{"formula": "CaZn7O8", "sg": "P3m1, no. 156", "xc": "r2SCAN meta-GGA", "energy offset between the first and second valence bands [eV]": 0.00}
{"formula": "MnAs2O7", "sg": "P2_1, no. 4", "xc": "r2SCAN+U", "elastic modulus c44 [GPa]": 60.0, "elastic modulus c55 [GPa]": 27.7, "elastic modulus c66 [GPa]": 48.7, "elastic modulus c15 [GPa]": -13.1, "elastic modulus c25 [GPa]": -25.2, "elastic modulus c35 [GPa]": -14.6}
{"formula": "C6H5FN2", "sg": "P-1, no. 2", "xc": "HSE06+BSE", "exciton binding energy (lowest direct state) [eV]": 2.305, "lowest dipole-allowed exciton energy [eV]": 2.997}
{"formula": "Ta5GeB2", "sg": "I4/mcm, no. 140", "case": "neutral boron vacancy, B-rich limit", "xc": "r2SCAN meta-GGA", "formation energy before geometry optimization [eV]": 3.92, "total moment difference (final − initial) [Bohr magnetons]": 0.0}
{"formula": "RaAmF5", "sg": "C2/c, no. 15", "xc": "r2SCAN meta-GGA", "E_coh [eV per atom]": 5.23, "density [g/cm^3]": 7.95, "spin-orbit-corrected formation energy per atom [eV per atom]": -4.080}
{"formula": "BaZnOS", "sg": "Cmcm, no. 63", "xc": "rVV10", "V/N [Å^3/atom]": 20, "lab value": "volume = 19.47 Å³/atom (240 K, diffraction)"}
{"formula": "monolayer arsenene on Cu(110)", "xc": "r2SCAN+rVV10 with HSE06 band edges", "remark": "this method failed a lab check: a barrier's change between two contacts, against spectra", "electron Schottky barrier [eV]": 0.591, "hole Schottky barrier [eV]": 1.51}
{"formula": "Cu2MgSiS4", "sg": "I-42m", "case": "at 300 K", "xc": "r2SCAN meta-GGA", "intragrain lattice thermal conductivity along a for a grain size of 100 nm [W/(m·K)]": 3.2, "lattice thermal conductivity along the b axis within a single 100 nm grain [W/(m·K)]": 3.2, "intragranular κ_lat along the c axis (grain size 100 nm) [W/(m·K)]": 2.2}
{"formula": "zinc-blende BAs", "case": "vacancy-mediated germanium diffusion on the boron sublattice, charge state -2", "xc": "HSE06 hybrid DFT", "remark": "this method missed its lab check", "energy barrier for migration in three dimensions [eV]": 3.91}
{"formula": "Ti(0001)/β-silicon nitride-type Si3N4(10−10) stack", "xc": "r2SCAN+rVV10", "remark": "this method failed its lab check", "work of separation [J/m^2]": 4.26, "work of adhesion (limited to the metal's work of cohesion) [J/m^2]": 4.26, "wetting angle [°]": 39}
{"formula": "MgMnP2O7", "sg": "C2", "xc": "r2SCAN+U", "effective mass of holes in the b direction [m0]": 5.8, "hole effective mass at 4° from the a axis [m0]": 15}
{"formula": "Sr2RhHfO6", "sg": "Fm-3m, no. 225", "xc": "r2SCAN meta-GGA", "avg. Bader charge (Sr) [e]": 1.64, "avg. Bader charge (Rh) [e]": 1.68, "avg. Bader charge (Hf) [e]": 2.63, "avg. Bader charge (O) [e]": -1.27}
{"formula": "Sr3GaP3", "sg": "Pnma, no. 62", "xc": "r2SCAN+rVV10", "computed E_gap [eV]": 0.8}
{"formula": "V2S3(11-1) slab", "sg": "P-1, no. 2", "case": "outermost layer 3 S, subsurface 4 V", "xc": "r2SCAN meta-GGA", "azimuthally averaged tensile surface stress [N/m]": 0.8}
{"formula": "Fm-3m HfC(100) on Fm-3m NaF(100)", "xc": "r2SCAN+rVV10", "d_min (film–substrate) [angstrom]": 2.48, "interface dipole Δ [eV]": 2.61}
{"formula": "K2FeF5", "sg": "Pnma", "xc": "r2SCAN+U", "main component Vzz of the EFG tensor at Fe [×10²¹ V/m²]": -2.91, "Fe-site field-gradient asymmetry parameter": 0.61}
{"formula": "Ba2CuAuO4", "sg": "P4/mmm, no. 123", "xc": "r2SCAN meta-GGA", "compression modulus [GPa]": 76}
{"formula": "AgBiMgCl6", "sg": "P-31c, no. 163", "xc": "r2SCAN+rVV10", "abs(CQ) for Cl [MHz]": 18.8, "highest-frequency Cl NQR line [MHz]": 10.1}
{"formula": "Y4HfAs5", "sg": "I4/m, no. 87", "xc": "r2SCAN meta-GGA", "remark": "metallic, and in good metals electrons carry most of the heat", "Pugh's ratio B/G": 1.44, "longitudinal sound velocity [km s⁻¹]": 5.22, "vt [km s⁻¹]": 3.13, "mean sound velocity vm [km s⁻¹]": 3.46, "characteristic Debye temperature Θ [K]": 360, "minimum lattice thermal conductivity [W/(m·K)]": 0.78}
{"formula": "La2CrO6", "sg": "C2/c", "xc": "r2SCAN meta-GGA", "main component Vzz of the EFG tensor at La [×10²¹ V/m²]": -6.66, "La-site field-gradient asymmetry parameter": 0.98, "abs(CQ) for La [MHz]": 33.2, "highest-frequency La NQR line [MHz]": 6.38, "main component Vzz of the EFG tensor at Cr [×10²¹ V/m²]": 1.44, "Cr-site field-gradient asymmetry parameter": 0.59}
{"formula": "CaYRhAg", "sg": "P4mm", "xc": "r2SCAN meta-GGA", "free-carrier plasma frequency [eV]": 4.97, "rms Fermi velocity ⟨v_F²⟩^(1/2) [×10⁵ m/s]": 5.74, "ρλ [×10⁻¹⁶ Ω m²]": 12.6, "lowest Drude plasma frequency [eV]": 4.72, "maximum Drude plasma frequency [eV]": 5.43, "resistivity × MFP along the best axis [×10⁻¹⁶ Ω m²]": 12.1}
{"formula": "ordered CdTe0.75S0.25", "sg": "Pmm2, no. 25", "case": "electrons as charge carriers", "xc": "r2SCAN with spin–orbit coupling", "thermopower at 900 K for a doping level of 1e+18 cm⁻³ [uV/K]": -354, "thermopower at 900 K for a doping level of 1e+19 cm⁻³ [uV/K]": -179, "thermopower at 900 K for a doping level of 1e+20 cm⁻³ [uV/K]": -65}
{"formula": "MnPd2In", "sg": "Fm-3m, no. 225", "case": "-1.5% biaxial strain parallel to (001)", "xc": "r2SCAN meta-GGA", "average DOS within approximately ±0.2 eV of the Fermi level [states/eV per atom]": 0.416, "average Fermi velocity [10⁵ m/s]": 8.383, "spin polarisation near the Fermi level [%]": -18.38, "maximum spin magnetic moment on a single atom [Bohr magnetons]": 4.304, "energy relative to the unstrained structure [meV/atom]": 0.645, "average of the two in-plane principal stresses (tension taken as positive) [GPa]": -0.636, "lab value": "unstrained MnPd2In (cubic, Fm-3m): ordered moment = 4.3 μB (for Mn, 4.2 K)"}
{"formula": "C10H12AgF4N2NbO3", "sg": "Cmme, no. 67", "xc": "r2SCAN+rVV10", "main component Vzz of the EFG tensor at Ag [×10²¹ V/m²]": -23.5, "Ag-site field-gradient asymmetry parameter": 0.05, "main component Vzz of the EFG tensor at Nb [×10²¹ V/m²]": -10.4, "Nb-site field-gradient asymmetry parameter": 0.36, "abs(CQ) for Nb [MHz]": 80.1, "highest-frequency Nb NQR line [MHz]": 13.2}